According to r²SCAN, Y<sub>5</sub>ScAg<sub>6</sub> in Cmmm has a shortest Sc–Ag distance of 3.01 angstrom and a shortest Y–Ag distance of 3.05 angstrom.
At the r2SCAN shifted to the HSE06 gap level, Li<sub>2</sub>CuW<sub>2</sub>O<sub>8</sub> in P-1 shows a 589 nm refractive index for polarization 45° off the c-axis of 2.07, a 589 nm refractive index for polarization 46° off the c-axis of 2.09 and a RI at 589 nm (vibration direction 34° from b) of 2.17.
At the r²SCAN level, MgInF<sub>5</sub> in C2/c shows a conduction-band effective mass of 0.59 m_0.
At the r²SCAN level, neutral Va<sub>Nb</sub> in Ba<sub>4</sub>Nb<sub>14</sub>O<sub>23</sub> in Cmmm (Nb-rich chemical potentials, position 4j, (x, y, z) = (0, 0.1, 0.5)) shows an E<sub>f</sub> (unrelaxed) of 3.34 eV and a change in net magnetic moment of 0.0 μ_B.
According to HSE06+BSE, LiAgC<sub>2</sub> in P-6m2 has an E<sub>B</sub> of the lowest-lying direct exciton of 0.446 eV, a lowest bright exciton energy of 2.916 eV and a refractive index at λ = 589 nm from the Bethe–Salpeter equation of 2.440.
According to r2SCAN+rVV10, I41/amd YSi2(001) on Fm-3m Li2S(110), fit 2 has a minimum distance across the interface d<sub>min</sub> of 2.59 angstrom and an interfacial dipole of 1.18 eV.
At the r²SCAN level, La4GeAsTe2 in R-3m shows an atomic volume of 32.5 A^3/atom.
At the r2SCAN+rVV10 level, Co<sub>2</sub>PdPtNi<sub>8</sub> in C2/m shows a net magnetic moment μ of 0.90 μB per atom.
At the r²SCAN level, the (10-10) surface of La<sub>3</sub>NiAlS<sub>7</sub> in P6<sub>3</sub> (S-terminated, with LaS beneath, from the bulk band edges) shows a surface ionisation energy of 5.62 eV.
At the r2SCAN+U level, AlMoF<sub>6</sub> in Fm-3m shows a shortest Al–F distance of 1.80 angstrom and a shortest Mo–F distance of 2.06 angstrom.
According to r2SCAN+rVV10, Ba<sub>2</sub>GeTe<sub>4</sub> in Ama2 has a ratio of bulk modulus to shear modulus of 1.97, a compressional wave velocity of 2.72 km/s, a shear-wave speed c<sub>s</sub> of 1.50 km/s, an average elastic wave velocity v<sub>m</sub> of 1.67 km/s, a Θ<sub>D</sub> of 147 K and a glass limit of κ<sub>lat</sub> of 0.28 W m-1 K-1.
According to r2SCAN with HSE06 band edges, Y<sub>Cd</sub> in cadmium oxide (CdO) in Fm-3m (growth conditions giving the lowest defect formation energy) (remark: further charges may be stable; Its formation energy is below zero at every Fermi level, so either the crystal takes up this defect in bulk, or a competing phase that would limit it isn't listed) has a defect formation energy at the valence band maximum (q = +1) of -2.00 eV.
At the r2SCAN+rVV10 shifted to the HSE06 gap level, Sc2SeSBr2 in Pmm2 shows a calculated absorption onset relative to the band gap of 0.47 eV, a lowest photon energy with direct absorption coefficient α<sub>dir</sub> ≥ 10 μm⁻¹ of 3.35 eV, an absorption coefficient at 589 nm from direct transitions of 0.00 per μm and a theoretical maximum power conversion efficiency of a 0.5 μm thick solar cell from direct absorption of 4.5 %.
According to r²SCAN, Nb<sub>6</sub>NiCu in I4/mmm has a shortest Nb–Cu distance of 2.74 angstrom, a shortest Nb–Ni distance of 2.74 angstrom and a minimum Nb–Nb interatomic distance of 2.80 angstrom.
As measured, ZnCN2 (I-42d) has a volume of 13.16 Å³/atom (293 K, diffraction). According to GGA-PBEsol, zinc cyanamide (ZnCN<sub>2</sub>) in R-3m has an atomic volume of 10.5 A^3/atom.
At the GGA-PBEsol level, S<sub>Br</sub> (1-fold site) in rubidium hexabromotellurate (Rb<sub>2</sub>TeBr<sub>6</sub>) in I4/m (substitution level 1/24) shows a substitutional energy of 2.19 eV.
At the r²SCAN level, ordered Ba<sub>0.5</sub>Sr<sub>0.5</sub> in P6<sub>3</sub>/mmc shows a n(Ba 5p) per atom summed over filled states of 6.0.
At the HSE level, Fe<sub>Ti</sub> in amorphous O<sub>66.67</sub>Ti<sub>33.33</sub> (site-averaged) (remark: this method missed its lab check; a learned potential made the glass) shows a vertical trap level above the valence band edge for q = 0 → -1 of 2.57 eV, a vertical charge transition level below the CBM, charge 0 to -1 of 1.67 eV, a vertical trap level above the valence band edge for q = -1 → 0 of 0.07 eV and a vertical charge transition level below the CBM, charge -1 to 0 of 4.18 eV.
At the HSE level, LaPd<sub>4</sub>Al<sub>3</sub> in C2/m (+2% biaxial strain in (0001), no Poisson relaxation) shows a density of states within about 0.2 eV of the Fermi energy of 0.376 states/eV per atom.
At the r2SCAN+rVV10 shifted to the HSE06 gap level, Ag<sub>3</sub>NbTe<sub>4</sub> in P-43m shows a long-wavelength refractive index of 2.86, an electronic part of the relative permittivity (ε<sub>el</sub>) of 8.15, a refractive index n (λ = 589 nm) of 3.55, a lowest photon energy with direct absorption coefficient α<sub>dir</sub> ≥ 1 μm⁻¹ of 2.24 eV, a calculated absorption onset relative to the band gap of 0.60 eV and a lowest photon energy with direct absorption coefficient α<sub>dir</sub> ≥ 10 μm⁻¹ of 2.38 eV.
At the r²SCAN level, ScV2Ga4 in I4/mmm (at 8 GPa) shows an atomic volume of 14.5 A^3/atom.
At the r²SCAN level, Sr<sub>3</sub>CuAu<sub>3</sub> in C2/m shows an electric field gradient (EFG) V<sub>zz</sub> at copper nuclei of 4.96 ×10²¹ V/m², a quadrupole asymmetry parameter for copper of 0.07, a magnitude of C<sub>Q</sub>(Cu) of 26.4 MHz and a max. NQR freq. (Cu) of 13.2 MHz.
According to r²SCAN, SrGe2F6 in C2/c has a Sr-projected mean phonon frequency of 129 1/cm, a Ge-projected mean phonon frequency of 178 1/cm and a F-projected mean phonon frequency of 257 1/cm.
According to HSE, Hf<sub>4</sub>Co<sub>3</sub>Au in Pm has an atomic volume of 16.7 A^3/atom.